Sb3Pd8 (R-3c, hexagonal axes, 132 atoms per cell, diffraction) | lab-measured | cell volume V 2161 Å³, or 16.37 Å³ per atom
ThNBr (PbFCl type, P4/nmm, 6 atoms per cell) | lab-measured | cell volume V 126.2 Å³, or 21.03 Å³ per atom